Formula; Space group; System; experiment; Method; Remark; Result
C16H22Br2N2; P-1, no. 2; -; -; r2SCAN+rVV10 shifted to the HSE06 gap; -; "n (λ = 589 nm, E at 41° to b) 1.68; n (λ = 589 nm, E at 22° to a) 1.90; index of refraction at 589 nm for light polarized 45° from the c-axis 1.91"
In8Sn3Bi2; C2/m; -; -; DFT-r2SCAN; -; worst-axis ρ_0λ 15.9 ×10⁻¹⁶ Ω m²
Pu2Br3F2; C2/m, no. 12; -; -; r2SCAN+U; -; "Bader partial charge averaged over Pu sites 1.89 e; Bader partial charge averaged over Br sites -0.72 e; Bader partial charge averaged over F sites -0.81 e"
Tl2Nb3Br9; C2/m, no. 12; evaluated at temperature T = 600 K; -; r2SCAN+rVV10; -; "grain-interior phonon thermal conductivity parallel to a at 100 nm grain size 0.27 W m⁻¹ K⁻¹; single-grain lattice thermal conductivity κ_l (b axis, 100 nm grain) 0.21 W m⁻¹ K⁻¹; κ_L along c in a single 100 nm grain 0.24 W m⁻¹ K⁻¹"
CsHoS2; R-3m, no. 166; -; -; r2SCAN and r2SCAN+rVV10; -; ω_LO,max 295 cm-1
Sr2TbAlSe5; Cmc21; Sr vacancy, site 4a at 0 0.12 0; -; r2SCAN+rVV10 with HSE06 band edges; further charges may be stable; "ZPL position for electron capture by a center of charge -1 1.65 eV; lattice relaxation energy for electron capture by the -1 charge state 0.48 eV; mean phonon energy ħω for electron capture at q = -1 18 meV; S (Huang–Rhys, lower bound) for e⁻ capture at q = -1 26.3; classical electron capture barrier ΔE_b (initial charge -1) 0.72 eV; PL band maximum ħω_max for radiative capture of a CBM electron in charge state -1 1.17 eV"
Ag2HgGeTeS3; Cm, no. 8; -; -; DFT-HSE06; -; formation energy from the elements -0.27 eV per atom
ScInS2; R-3m; -; -; HSE06+SOC; -; "thermopower S (undoped, T = 600 K) 245 μV/K; thermopower S (undoped, T = 900 K) 146 μV/K"
Ba2Zn3InAl4; P-4m2, no. 115; -; -; DFT-r2SCAN; -; "reflectivity (450 nm) 58 %; reflectivity (550 nm) 55 %; reflectivity (633 nm) 57 %; reflectivity (650 nm) 56 %"
Sc4InN3; P6_3/mmc, no. 194; -; -; DFT-r2SCAN; -; "average on-site IFC (Sc) 211 N/m; average on-site IFC (In) 77 N/m; average on-site IFC (N) 187 N/m"
Mg2Ni5ZnB2; P4/mbm; -; -; DFT-r2SCAN; -; "bare conduction-electron plasma energy E_p 4.02 eV; lowest principal unscreened plasma frequency 3.34 eV; lowest plasmon frequency 14.59 eV; negative of the ratio of the real to the imaginary part of the permittivity at 633 nm 0.35; solar absorptance of an opaque sample 38 %; VLT (10 nm film) 30 %"
CaGaGe; P63/mmc; -; -; DFT-r2SCAN; -; median phonon energy weighted by contribution to the resistivity at 77 K 6.5 meV
LaMg7Al5; Imm2; -; -; DFT-r2SCAN; -; worst-axis ρ_0λ 20.7 ×10⁻¹⁶ Ω m²
BaSn2S3; C2/c, no. 15; -; -; r2SCAN+rVV10; -; "dE_g/dP -140 meV/GPa; computed bandgap volume deformation potential α_V 2.99 eV; computed direct-gap volume deformation potential a_V 3.32 eV; hydrostatic bulk modulus 21.4 GPa"
SrTa2O6; C2/m; holes; -; r2SCAN+SOC; -; "Seebeck coefficient (1e+18 cm⁻³ doping, 300 K) 663 μV/K; Seebeck coefficient (1e+19 cm⁻³ doping, 300 K) 466 μV/K; Seebeck coefficient (1e+20 cm⁻³ doping, 300 K) 282 μV/K; Seebeck coefficient (1e+21 cm⁻³ doping, 300 K) 148 μV/K"
ZnC6H2O4N2·2H2O; P-1, no. 2; point defect V_O, Wyckoff 2i, x = 0.44, y = 0.29, z = 0.13, at equilibrium with the decomposition phases; -; r2SCAN+rVV10 with HSE06 band edges; further charges may be stable; ΔH_f (E_F = E_VBM + E_g/2) 0.85 eV
PdAuPtSn2; P3m1; -; -; DFT-PBEsol; -; minimum optical phonon frequency ω_min at the Γ point (imaginary modes negative) 46.49 cm-1
rhombohedral RbPrSe2(10-14)/tetragonal CuGaS2(101) interface; -; -; -; r2SCAN+rVV10; -; "work of separation per unit area 0.648 J/m^2; shortest nearest-neighbour distance across the interface 2.33 Å; dipole potential step across the interface -1.27 eV"
PtRu2O6; P-3m1, no. 164; -; -; DFT-HSE06; -; computed minimum direct energy gap 1.41 eV
Cu4Mo5O17; P-1, no. 2; -; -; DFT-r2SCAN; -; "depth of the electron polaron state below the conduction band minimum 0.53 eV; self-trapping energy E_ST for electrons 0.14 eV"
CaMnAsH; P4/nmm, no. 129; (100) facet, 7.6 Å thick film; -; DFT-PBEsol; -; total magnetic moment per atom 0.56 μB/atom
ScAlCO; P6_3mc, no. 186; -; ScAlCO (R-3m): volume 11.55 Å³/atom (293 K, diffraction); DFT-r2SCAN; -; volume per atom 11.6 Å³/atom
2H-YCuO2; P6_3/mmc, no. 194; point defect Mg_Y, at the allowed chemical potentials that minimize its formation energy; -; r2SCAN with HSE06 band edges; further charges may be stable; "formation energy E_f of the defect with charge 0 for a Fermi level at the top of the valence band 1.48 eV; formation energy E_f of the defect with charge -1 for a Fermi level at the top of the valence band 2.20 eV"
Na2CeCl5; Cmcm; -; -; r2SCAN+U; -; total magnetic moment per atom 0.12 μB/atom
tetragonal IrO2(100)/cubic HfO2(111) interface; -; -; -; r2SCAN+rVV10; this method failed a lab check: work of separation; work of separation per unit area 2.74 J/m^2
ordered ZnSe0.25S0.75; P-43m, no. 215; sulfur vacancy migration, ion charge: -2, path: the easiest; -; HSE06 on a learned potential's paths; -; migration energy ΔE_m 1.58 eV
sulvanite Cu3NbSe4; P-43m; -; -; DFT-r2SCAN; -; volume per atom 22.7 Å³/atom
Co3In3P4; P1, no. 1; non-spin-polarized; -; r2SCAN+rVV10; -; formation energy from the elements -0.33 eV per atom
Fe6RhIr; P4/mmm, no. 123; -; -; DFT-r2SCAN; -; "C11 346 GPa; C12 124 GPa; C13 166 GPa; C33 305 GPa; C44 111 GPa; C66 67.5 GPa"
CdC7H2O6·3H2O; P1, no. 1; n-type conduction; -; HSE06+SOC; The electrons are so heavy that they may hop rather than move in bands, which the calculation assumes; "peak relaxation-time-normalized power factor at room temperature 8.5 ×10¹⁰ W/(m K² s); peak relaxation-time-normalized power factor at 600 K 11 ×10¹⁰ W/(m K² s); peak relaxation-time-normalized power factor at 900 K 9.7 ×10¹⁰ W/(m K² s)"
BaIn2Te2S2; Cccm; -; -; r2SCAN+rVV10 and r2SCAN; -; "Fröhlich polaron constant α of conduction electrons 1.26; stabilisation energy of the electron polaron 28 meV; electron-polaron mass m_pol 0.53 m_0; Frohlich coupling strength for holes 2.08; polaron binding energy E_p (holes) 47 meV; average ħω_LO 22 meV"
β-boric oxide; Cmc2_1, no. 36; -; bulk modulus 169.9 GPa (XRD equation of state); r2SCAN+rVV10; -; incompressibility 173 GPa